Computed values

Calculations on Sn-site Al in inverse spinel SnMg$_{2}$O$_{4}$ (Imma) with r2SCAN with HSE06 band edges (remark: further charges may be stable) yield a zero-phonon transition energy for electron capture by the q = 0 defect of 2.46 eV, a lattice reorganization energy λ (e⁻ capture, initial q = 0) of 1.27 eV, an average phonon energy for electron capture in charge state 0 of 60 meV, a lower limit on the Huang–Rhys factor for electron capture by a center of charge 0 of 21.1, a configuration-coordinate crossing-point barrier for electron capture by the 0 charge state of 0.28 eV and an emission maximum assuming radiative electron capture by a center of charge 0 of 1.19 eV.
With r²SCAN, we obtain for InLiP$_{2}$O$_{7}$ (P2$_{1}$) a vibrational Helmholtz energy A$_{vib}$ at 50 K of 92 meV atom⁻¹, a vibrational Helmholtz energy A$_{vib}$ at 100 K of 91 meV atom⁻¹, a vibrational Helmholtz energy A$_{vib}$ at 200 K of 84 meV atom⁻¹, a vibrational Helmholtz energy A$_{vib}$ at 298 K of 70 meV atom⁻¹, a vibrational Helmholtz energy A$_{vib}$ at 600 K of -3 meV atom⁻¹ and a vibrational Helmholtz energy A$_{vib}$ at 1000 K of -150 meV atom⁻¹.
With r²SCAN, we obtain for MgCu2-type Ru$_{2}$Gd a density ρ of 11 g/cc.
Calculations on electrons in SiO2 (Fd-3m) with HSE06 + spin-orbit coupling yield a Seebeck coefficient S at T = 300 K and doping concentration 1e+18 cm⁻³ of -428 uV/K, a Seebeck coefficient S at T = 300 K and doping concentration 1e+19 cm⁻³ of -236 uV/K and a Seebeck coefficient S at T = 300 K and doping concentration 1e+20 cm⁻³ of -81 uV/K.
Calculations on Y2MgCo2 (Immm) with r²SCAN yield a stiffness matrix element C$_{44}$ of 22.0 GPa, a stiffness matrix element C$_{55}$ of 35.6 GPa and a stiffness matrix element C$_{66}$ of 33.4 GPa.
Calculations on Cs₅TaS₄Br₂ (Amm2) with r2SCAN+rVV10 shifted to the HSE06 gap yield an optical absorption edge at 1 μm⁻¹ (direct transitions only) of 4.08 eV, a theoretical absorption edge offset above E$_{g}$ of 0.10 eV, an optical absorption edge at 10 μm⁻¹ (direct transitions only) of 4.17 eV, a direct absorption coefficient at 589 nm of 0.00 per μm and an ideal solar cell efficiency for a 0.5 μm thick absorber with direct absorption only of 0.0 %.
Calculations on a-Se-As-Ge (32 at.% As and 18 at.% Ge, balance Se) with HSE (remark: a learned potential made the glass) yield a theoretical electronic gap not counting tail states of 2.073 eV.
With GGA-PBEsol, we obtain for ilmenite-type ZnSnO3 (R-3) a density ρ of 6.729 g/cc, an average nearest-neighbor distance of 2.033 angstrom, an a of 5.315 angstrom, a unit cell dimension c of 14.04 angstrom and an average distance from the Zn site to its 6 nearest neighbors of 2.157 angstrom. In the lab, it shows a = 5.284, c = 14.091 Å (powder, X-ray diffraction).
With GGA-PBEsol, we obtain for AgCs$_{5}$O$_{2}$Te (P4/mmm) a lowest zone-center optical phonon frequency (negative if imaginary) of 31.90 cm^-1.
Calculations on intermetallic TiCo$_{6}$Pt$_{5}$ (Cmmm) with SevenNet-l3i5 (machine-learned potential) yield a formation energy from the elements of -0.26 eV atom⁻¹.
With r2SCAN+rVV10, we obtain for C$_{6}$H$_{6}$N$_{2}$O$_{2}$ (P2$_{1}$/c) a VB1–VB2 splitting of 0.14 eV.
With PBEsol + spin-orbit coupling, we obtain for HfCuGe2 (P4/nmm) an intrinsic resistivity at 300 K of 22.0 μΩ-cm.
Calculations on CsMnS2 (C2/c) with r2SCAN+rVV10 yield a mean Bader basin volume V$_{Bader}$ of Cs of 38.8 Å³, a mean Bader basin volume V$_{Bader}$ of Mn of 12.6 Å³ and a mean Bader basin volume V$_{Bader}$ of S of 34.0 Å³.
With r2SCAN+rVV10, we obtain for niobium vanadium sulfide (Nb$_{5}$V$_{3}$S$_{20}$) (Cm) a magnetization M of 0.00 μB per atom.
Calculations on C$_{34}$H$_{20}$CaO$_{8}$ (P$\bar{1}$) with r2SCAN+rVV10 yield a H 1s orbital occupancy per atom of 0.7, an occupied H 1s band center relative to the valence band maximum of -5.84 eV, a C 2p orbital occupancy per atom of 2.7, an occupied C 2p band center relative to the valence band maximum of -4.74 eV, an O 2p orbital occupancy per atom of 4.7 and an occupied O 2p band center relative to the valence band maximum of -3.63 eV.
Calculations on silver rhenium chloride (AgReCl$_{4}$) (P$\bar{1}$) with r2SCAN+rVV10 yield an intralayer electron effective mass of 4.1 m₀, a m$_{e}$* (DOS) of 6.2 m₀, a conduction band effective density of states N$_{c}$ at 300 K of 3.8e+20 cm^-3, an E(next same-spin CB) − E(lowest CB) of 0.95 eV, a m$_{h}$* of 3.1 m₀ and an in-plane hole effective mass of 2.7 m₀.
With PBEsol+DMFT, we obtain for L12 Pt$_{3}$Mn (311) (slab thickness = 3.5 Å) a largest long-lived d-shell local moment in the paramagnetic state of 4.197 μ_B and a maximum instantaneous local moment of a d shell of 4.267 μ_B.
With r²SCAN, we obtain for Y2Au2In (P4/mbm) an incompressibility of 89 GPa.
With r2SCAN+rVV10, we obtain for C11H10Cu2I2N2S (P-1) an electron affinity E$_{EA}$ of the free-standing monolayer of 2.20 eV, an overall nucleus-to-nucleus thickness of the 2D sheet of 10.70 angstrom, a layer-to-layer distance in the crystal of 7.84 angstrom and a shortest distance between atoms in adjacent layers of 2.33 angstrom.
Calculations on ruthenium oxide (RuO$_{4}$) (C2/c) (+1.5% [100] uniaxial strain) with rev-vdW-DF2 yield an optical transition energy (median) of 4.324 eV, a strain energy per atom of 0.019 meV atom⁻¹ and a uniaxial stress (tension positive) of 0.302 GPa.
With r²SCAN, we obtain for intermetallic SrYRh$_{4}$ (F$\bar{4}$3m) a r.m.s. band velocity at the Fermi level of 0.47 ×10⁶ m/s, an Allen–Dynes logarithmically averaged phonon energy of 14 meV, a root-mean-square phonon energy ħω_2 weighted by electron–phonon coupling of 16 meV, a λ⟨ω²⟩ of 100 meV², a λ-weighted median phonon energy of 14 meV and a highest phonon energy ħω_max of 30 meV.
With r2SCAN shifted to the HSE06 gap, we obtain for GaMg$_{2}$SbN$_{4}$ (Pmn2$_{1}$) a refractive index extrapolated to infinite wavelength of 2.21, a high-frequency dielectric constant of 4.87, an optical constant n at 589 nm of 2.31, a long-wavelength birefringence of 0.045, an optical birefringence at 589 nm of 0.068 and an optical absorption edge at 1 μm⁻¹ (direct transitions only) of 2.68 eV.
Calculations on indium aluminum arsenide (In$_{3}$AlAs$_{4}$) (P$\bar{4}$3m) with r2SCAN+rVV10 yield a theoretical E$_{gap}$ of 0.75 eV.
With r2SCAN+rVV10 with HSE06 band edges, we obtain for a CrSBr(001) (Pmmn)/InAs(110) (F$\bar{4}$3m) junction a band offset VBM(CrSBr) − VBM(InAs) of -1.07 eV and a band offset CBM(CrSBr) − CBM(InAs) of 0.37 eV.
Calculations on a K_Ba center in 2H-BaNiO₃ (at the chemical potential limit most favorable to the defect) with r2SCAN with HSE06 band edges (remark: further charges may be stable) yield a defect formation enthalpy with the Fermi energy at midgap of 0.86 eV.
With r2SCAN+U, we obtain for Zn2Ni3O8 (C2/m) a Zn 3d orbital occupancy per atom of 9.9, an occupied Zn 3d band center relative to the valence band maximum of -4.68 eV, a Ni 3d orbital occupancy per atom of 7.9, an occupied Ni 3d band center relative to the valence band maximum of -4.07 eV, an O 2p orbital occupancy per atom of 5.0 and an occupied O 2p band center relative to the valence band maximum of -3.43 eV.
With SevenNet-l3i5 (machine-learned potential), we obtain for Fe3PtNi2 (P3m1) a lowest zone-center optical phonon frequency (negative if imaginary) of 36.82 cm^-1.
With r²SCAN, we obtain for InAlP$_{2}$(001) covered by Au an interface energy E$_{int}$ of 0.39 J/m2.
Calculations on GeO2 (I-4m2) with r²SCAN yield an energy above the convex hull of 86 meV atom⁻¹, a crystal binding energy relative to isolated atoms of 4.92 eV atom⁻¹ and a density ρ of 3.38 g/cc. Measurements on GeO2 (amorphous) find a density of 3.64 g/cm³. Measurements on GeO2 (phase not stated) find a cohesive energy of 5.01 eV per atom (heats of formation).
Calculations on Zr-site Ge neighboring Zr-site Sc in monoclinic ZrO$_{2}$ (P2$_{1}$/c) with HSE yield an acceptor ionization energy (0/-1) of 0.95 eV, a trap depth E$_{c}$ − E$_{t}$ (0/-1) of 4.26 eV, a trap level E$_{t}$ − E$_{v}$ (-1/-3) of 3.85 eV and a trap depth E$_{c}$ − E$_{t}$ (-1/-3) of 1.35 eV.
With HSE, we obtain for the Sb vacancy in anti-La2O3-type Mg$_{3}$Sb$_{2}$ (remark: further charges may be stable) a trap level E$_{t}$ − E$_{v}$ (+1/0) of 0.62 eV and a donor ionization energy (+1/0) of 0.00 eV.
Calculations on Na4Mn2(P2O7)F6 (P2/c) with r2SCAN+U yield a magnetization M of 0.00 μB per atom.